1. LaNi$_{5}$Sb$_{3}$ (Cmcm, No. 63): PBEsol theoretical density 8.57 g cm⁻³, D(E$_{F}$) 0.69 per eV per atom
2. SrGeN$_{2}$ (I$\bar{4}$2d, No. 122): PBE calculated VBM–CBM gap 2.51 eV
3. Na$_{3}$ScO$_{2}$(N$_{3}$)$_{2}$ (C2/m, No. 12): HSE06 calculated VBM–CBM gap 4.83 eV
4. ICl$_{3}$ (P$\bar{1}$, No. 2): diffusion Monte Carlo on cohesion (with LDA's fixed nodes, against r²SCAN+rVV10) DMC correction to the cohesive energy -0.16 eV/atom
5. rock-salt SrSe, uniaxially strained by -2.4% along [110]: r²SCAN+D3(BJ) mean atomic volume 30.0 Å^3/atom; vs observed: unstrained SrSe (Fm-3m): volume = 30.23 Å³/atom (diffraction)
6. In$_{2}$(TeO$_{3}$)$_{3}$ (Pnma, No. 62): r2SCAN mean atomic volume 14.6 Å^3/atom
7. tetragonal Cu2CoSiS4 (I-42m): TPSS electronic DOS in a window of about ±0.4 eV centered on the Fermi energy 0.260 states/eV per atom, largest single-site spin moment (m$_{max}$) 2.079 μB
8. L21 Co$_{2}$MnAl: r2SCAN theoretical density 7.31 g cm⁻³, atomization energy per atom 4.42 eV/atom, D(E$_{F}$) 0.41 per eV per atom
9. Mn2RhSe4 (Imma): r²SCAN+rVV10 theoretical density 5.95 g cm⁻³, formation energy with respect to competing phases 61 meV/atom, atomization energy per atom 4.06 eV/atom, D(E$_{F}$) 0.21 per eV per atom
10. Ge$_{4}$S$_{2}$TeSe (Pc, No. 7): HSE06 (remark: doubtful: it includes the strain energy of another functional's geometry) energy relative to the composition-weighted average of Ge$_{2}$SSe and Ge$_{2}$STe in their Pmn21 forms 3.363 meV/atom
11. perovskite NaCoF$_{3}$: PBE theoretical density 3.78 g cm⁻³, formation energy with respect to competing phases -13 meV/atom, atomization energy per atom 4.06 eV/atom
12. Li$_{2}$OsTaO$_{6}$ (Pc, No. 7): r2SCAN site magnetic moment (max.) 1.12 μB, volume magnetization μ$_{0M}$ 0.00 T, min(E$_{non}$-FM) − E$_{FM}$ -266 meV per magnetic atom
13. AlB2-type ZrB$_{2}$, (11$\bar{2}$0)-plane biaxial strain: -2.4%, cell clamped out of plane: PET-OMat-S (machine-learned potential) lowest optical phonon frequency at Γ (imaginary shown as negative) 473.2 cm^-1
14. KPbFe2O3F3 (Pc): r²SCAN+U theoretical density 5.93 g cm⁻³
15. VFe$_{2}$Co$_{3}$H$_{3}$ (P31m, No. 157): r2SCAN mean atomic volume 8.2 Å^3/atom
16. WMoAgAl$_{5}$ (P4/mmm, No. 123): r2SCAN (remark: without LO-TO splitting) highest optical phonon frequency at Γ 363 cm^-1